r2SCAN+rVV10 predicts that C19H19NO (Cc, #9) has an avg. Bader charge (C) of 0.10 e, an avg. Bader charge (H) of 0.03 e, an avg. Bader charge (O) of -1.16 e and an avg. Bader charge (N) of -1.29 e.
DD-RSH-CAM predicts that an Al antisite on the Sc site in ScAl7N8 (Cm, #8) has a full width at half maximum of the emission band at 300 K for electron capture at charge +1 of 0.64 eV.
DFT-HSE06 gives Pb2PtSeS2 (C2/c) a formation energy from the elements of -0.33 eV per atom.
DFT-r2SCAN predicts that Ag3Cl2F (Cmc2_1, #36) has a minimum silver–fluorine bond distance d_min of 2.35 Å and a minimum silver–chlorine bond distance d_min of 2.67 Å.
a learned potential gives amorphous Ge20As10Se70 a density ρ of 3.971 g cm⁻³, a total atom concentration of 30.940 atoms/nm³ and a MCN of 2.504.
DFT-r2SCAN gives Y8ZnSe4S3 (R-3m, #166) a minimum yttrium–sulfur bond distance d_min of 2.77 Å, a minimum yttrium–zinc bond distance d_min of 2.77 Å and a minimum yttrium–selenium bond distance d_min of 2.90 Å.
r2SCAN + SOC predicts that electrons in BaCaZr2O6 (Imm2) has a (PF/τ)_max (300 K) of 16 ×10¹⁰ W/(m K² s), a (PF/τ)_max (600 K) of 50 ×10¹⁰ W/(m K² s) and a (PF/τ)_max (900 K) of 83 ×10¹⁰ W/(m K² s).
DFT-r2SCAN gives Sc8Ge3SbTe4 (R-3m, #166) a spectral width of the indefinite-permittivity range of 0.00 eV and an average interband dielectric loss factor ε″ over the 800–2500 nm band of 8.8.
DFT-r2SCAN predicts that HfCoPt2 (I4/mmm, #139) has a product of resistivity and electron mean free path along the least favourable axis of 17.9 ×10⁻¹⁶ Ω m² and a degree of spin polarization of the current of 12 %.
r2SCAN shifted to the HSE06 gap + SOC predicts that Ca5PoSe4 (I4/m, #87) has a static refractive index n(0) of 2.33, an electronic part of the relative permittivity (εel) of 5.43, a refractive index at 589 nm of 2.48, a birefringence Δn at long wavelengths of 0.001, an optical birefringence at 589 nm of 0.003 and a threshold energy for direct absorption of 1 per micrometer of 2.86 eV.
DFT-r2SCAN gives Ba8Ag2Au3 (Cmmm, #65) a DOS at EF with SOC of 0.86 per eV per atom.
r2SCAN+rVV10 with HSE06 band edges predicts that F on S's site in I-Cu2WS4 (I-42m) (in the growth that favours it most) has a ΔHf (EF = E_VBM + Eg/2) of 1.98 eV.
When TiO2 (anatase, I41/amd) is measured, the smallest direct gap is 3.98 eV (experiment quoted from earlier work). When TiO2 (phase not stated) is measured, the band gap is 3.05 eV (at T above 800 K). DFT-HSE06 gives titanium(IV) oxide (I4/mmm, #139) a calculated smallest direct gap of 3.85 eV and a bandgap calculated with spin–orbit coupling (SOC) of 3.11 eV.
DFT-PBEsol gives V2Mo2Fe2Si5 (Ibam, #72) a formation energy from the elements of -0.52 eV per atom.
DFT-r2SCAN gives Ca2IrGe3 (Fmmm) a product of resistivity and electron mean free path along the least favourable axis of 50.9 ×10⁻¹⁶ Ω m².
r2SCAN shifted to the HSE06 gap gives Cu2ZnSiS4 (Pc) a threshold energy for direct absorption of 1 per micrometer of 3.15 eV, a calculated onset–gap separation (E_onset − E_gap) of 0.09 eV, a threshold energy for direct absorption of 10 per micrometer of 3.84 eV, an absorption coefficient at 589 nm from direct transitions of 0.00 per μm and an ideal PCE at 0.5 μm absorber thickness (direct transitions only) of 3.1 %.
MACE-MPA-0+D3(BJ) (machine-learned potential) predicts that BaOCl (C2/m, #12) has a lowest zone-center optical phonon frequency (negative if imaginary) of 70.75 1/cm.
DFT-r2SCAN predicts that Hf3Co2Ni3 (P-62m, #189) has a shortest Ni–Ni distance of 2.48 Å, a minimum cobalt–nickel bond distance d_min of 2.51 Å and a minimum hafnium–cobalt bond distance d_min of 2.58 Å.
DFT-r2SCAN predicts that CsW3Br3Cl4 (R3, #146) has a calculated VBM–CBM gap of 3.41 eV.
DFT-r2SCAN predicts that Ba2SrIn2 (P-3m1, #164) has a Sr quadrupolar coupling constant CQ (absolute value) of 46.2 MHz, a highest-frequency Sr NQR line of 7.70 MHz and a ηQ(In) of 0.00.
DFT-HSE06 gives LaAgIn2 (R3m, #160) a formation energy from the elements of -0.40 eV per atom.
r2SCAN+U shifted to the HSE06 gap predicts that MnSe2O5 (C2/c, #15) has an index of refraction at 589 nm for light polarized perpendicular to the ab-plane of 1.83, a refractive index at 589 nm for light polarized along b of 2.04 and an a-axis refractive index at 589 nm of 2.09.
r2SCAN+rVV10 with HSE06 band edges predicts that N at the Se position in Ge8Se7S (P-1, #2) (site 2i at 0.39 0.41 0.65) (remark: further charges may be stable) has an E(1-/0) - E_VBM of 0.15 eV and an E_CBM - E(1-/0) of 1.26 eV.
DFT-r2SCAN predicts that Ba2Cu2SeSF2 (P4mm, #99) has an average volume per atom of 19.7 A^3/atom.
DFT-r2SCAN gives Mn3AlC2 (P63/mmc) a plasma frequency ωp of 2.89 eV, an rms Fermi velocity ⟨v_F²⟩^(1/2) of 4.39 ×10⁵ m/s, a figure of merit ρ0λ of 27.5 ×10⁻¹⁶ Ω m², a minimum unscreened plasma frequency of 0.75 eV, a maximum Drude plasma frequency of 3.50 eV and a best-axis ρλ of 18.8 ×10⁻¹⁶ Ω m².
DFT-r2SCAN predicts that Cr3Fe2N (P4_12_12, #92) has a bulk modulus of 130 GPa.
r2SCAN+rVV10 gives TaNiS3 (P2_1/m, #11) an ε2^inter(3 eV) of 8.0 and an ε2^inter(5 eV) of 6.0.
DFT-r2SCAN predicts that Ba2Pt3CuZn4 (P-4m2, #115) has a DOS at EF with SOC of 0.37 per eV per atom.
DFT-r2SCAN gives MgWRu2 (P4/mmm, #123) a bulk modulus of 190 GPa.
DFT-r2SCAN gives BaRh2GaP (I4mm, #107) a bulk modulus of 74 GPa.
DFT-HSE06 gives Ga 2p3/2 core electrons in BiGaTeCl4 (I-4, #82) a binding energy with respect to the top of the valence band of 1114.04 eV.
r2SCAN+rVV10 gives a-Ga30Si11Te59 (at.%) (remark: a learned potential made the glass; its conductivities tend to be high) a minimum thermal conductivity κ_min at 300 K from the Cahill model of 0.30 W m⁻¹ K⁻¹, a Cahill–Pohl κ_min in the high-temperature limit of 0.31 W m⁻¹ K⁻¹, a speed of sound (longitudinal) of 2.64 km s⁻¹ and a transverse sound velocity of 1.50 km s⁻¹.